Simulation summary

We ran r2SCAN+rVV10 on P-4m2 AlInP2(112) [zincblende (110)] on P-4m2 AlInAs2(112) [zincblende (110)], fit 2 and found that its work of separation is 1.79 J/m², its shortest distance across is 2.39 Å and its interface dipole is 0.06 eV.
We ran r²SCAN on Hf2RuPt5 [Pbam, #55] and found that its interband ε2 (0.5 eV) is 42, its interband ε2 (0.75 eV) is 32, its interband ε2 (1 eV) is 27, its interband ε2 (1.25 eV) is 20, its interband ε2 (1.5 eV) is 18 and its interband ε2 (2 eV) is 22.
When Rh3Zn2As [P-3m1, #164] is calculated with PET-OMAD-S (machine-learned potential), the bulk modulus is 189 GPa.
When C10H10Br4N2Zn [P21/c] is calculated with HSE06+D3(BJ), the formation energy is -0.28 eV per atom.
We ran r2SCAN+rVV10 on MnCdS2 [P-4m2, #115] (on the lattice of MnCoS2) and found that its reflectance at 589 nm is 28.27 %, its refractive index at 589 nm is 3.255, its extinction coefficient at 589 nm is 0.216, its refractive index at 193 nm is 2.310 and its extinction coefficient at 193 nm is 1.418.
We ran PBEsol on TaW2 [Fd-3m, #227] and found that its formation energy is 0.08 eV per atom.
When Tl2TeI6 [P2_1/c, #14] is calculated with r2SCAN+rVV10 (remark: without LO-TO splitting), the highest zone-center phonon frequency is 152 cm⁻¹.
We ran HSE06 on layered perovskite Rb2MgF4 (+3% uniaxial strain along [100]) and found that its lowest optical phonon at the zone centre (negative if imaginary) is 78.03 cm⁻¹.
When EuGe2-type BaSi2 is calculated with PBEsol, the bulk modulus is 58 GPa. In experiments on BaSi2 (Pnma), the bulk modulus is 27.9 GPa.
We ran HSE06 on YbHgPb [P6_3/mmc, #194] and found that its computed band gap is 0.00 eV.
We ran the study of a defect (r2SCAN, against HSE06's band edges, with one trapped carrier's self-interaction removed) on substitutional potassium on the barium site in double perovskite Ba2InSbO6 and found that its defect's formation energy in mid-gap, under the growth that favours it is 0.91 eV.
We ran r²SCAN on CaInGe2Te4 [R-3m, #166] and found that its net magnetic moment is 0.00 μB per atom.
We ran r²SCAN on Mg8NiPt2 [Immm, #71] and found that its states at Fermi level with spin-orbit coupling is 0.32 per eV per atom and its cohesive energy with spin-orbit coupling is 3.00 eV/atom.
When In7Te10 [R32] (at 600 K) is calculated with r2SCAN+rVV10, the lattice thermal conductivity is 0.31 W/(m K), the isotopically pure lattice thermal conductivity is 0.31 W/(m K), the lattice thermal conductivity in 100 nm grains is 0.25 W/(m K), the lattice thermal diffusivity is 0.27 mm²/s, the isochoric heat capacity is 1.13 MJ/(m³ K) and the heat capacity weighted anharmonic linewidth percent of frequency is 6.6.
When a neutral Ti vacancy in ScTi2N2 [Immm] (Ti-rich) is calculated with r²SCAN, the unrelaxed formation energy is 4.07 eV and the change of net moment is 0.0 μB.
We ran r²SCAN on BaAu2SnSi [P4/nmm, #129] and found that its resistivity times mean free path along worst axis is 21.9 ×10⁻¹⁶ Ω m².
We ran r2SCAN+U shifted to the HSE06 gap on W2(PO4)3 [P2_1/c, #14] and found that its refractive index at long wavelengths is 1.91, its electronic permittivity is 3.63, its refractive index at 589 nm is 1.96, its birefringence at long wavelengths is 0.068, its birefringence at 589 nm is 0.079 and its onset of direct absorption at 1 per μm is 1.45 eV.
When MgHgS2 [Cm, #8] is calculated with r²SCAN, the hole mass (at 10° from the normal to the ab plane) is 1.0 m_e, the hole mass (along b) is 1.4 m_e and the hole mass (at 10° from a) is 3.2 m_e.
We ran r²SCAN on HfTaC [Pnma] and found that its states at the Fermi level is 0.46 per eV per atom.
When MgMnNi4 [F-43m] is calculated with r²SCAN, the bulk modulus is 151 GPa.
When Sc4Bi3Te [Cmmm, #65] is calculated with r²SCAN, the plasma energy is 3.2 eV, the root mean square Fermi speed is 0.57 ×10⁶ m/s, the states of both spins at Fermi level is 0.33 per eV per atom, the electron phonon coupling lambda is 0.18, the transport electron phonon coupling is 0.23 and the phonon energy below which half of the transport coupling lies is 20 meV.
We ran r²SCAN on the 99Ru Mössbauer parameters of Ru2AlP [P4/mmm, #123] and found that its isomer shift against Ru metal (Ru) is -0.50 mm/s, its quadrupole coupling (Ru) is 0.04 mm/s, its field gradient Vzz (Ru) is 0.58 ×10²¹ V/m² and its field gradient's asymmetry (Ru) is 0.00.
We ran r²SCAN on ScAgGa2 [P4/mmm] and found that its unscreened plasma energy of free electrons is 6.31 eV, its least unscreened plasma energy over polarisations is 5.94 eV, its lowest plasmon is 13.67 eV, its plasmonic quality −ε1/ε2 at 633 nm is 0.27, its sunlight absorbed by an opaque piece is 36 % and its daylight through a 10 nm film is 23 %.
When AlRhCl6 [C2, #5] is calculated with HSE06, the computed band gap is 3.47 eV.
We ran r²SCAN on GdCoGa2 [Cmmm, #65] and found that its states at the Fermi level per eV per atom of its element (Gd 5d) is 0.58, its states at the Fermi level per eV per atom of its element (Gd 4f) is 0.035, its states at the Fermi level per eV per atom of its element (Co 3d) is 0.84, its states at the Fermi level per eV per atom of its element (Ga 4s) is 0.012 and its states at the Fermi level per eV per atom of its element (Ga 4p) is 0.34.
We ran r²SCAN on Zr3CoSi3 [C2/m] and found that its net magnetic moment is 0.00 μB per atom.
When Ni7Ge [Fm-3m] is calculated with r²SCAN, the volume is 10.8 Å³ per atom.
We ran r2SCAN+U on Rb4NaPu3O12 [C2/m, #12] and found that its energy above hull is 0.0 meV/atom and its density is 6.63 g/cm³.
When C6H10N22O4 [P-1, #2] is calculated with HSE06+D3(BJ), the computed band gap is 4.15 eV.
We ran r2SCAN+rVV10 on AcSbOSe2 [P4/nmm, #129] and found that its energy above hull is 0.0 meV/atom, its cohesive energy is 4.83 eV/atom, its density is 6.92 g/cm³ and its formation energy with spin-orbit coupling is -1.852 eV/atom.
We ran r²SCAN on RhIr2Sn4 [C2/m, #12] and found that its computed band gap is 0.00 eV.
We ran r²SCAN on Mg4CuZn [I422, #97] and found that its elastic constant (C11) is 70.0 GPa, its elastic constant (C12) is 63.8 GPa, its elastic constant (C13) is 35.8 GPa, its elastic constant (C33) is 96.7 GPa, its elastic constant (C44) is 37.4 GPa and its elastic constant (C66) is 39.6 GPa.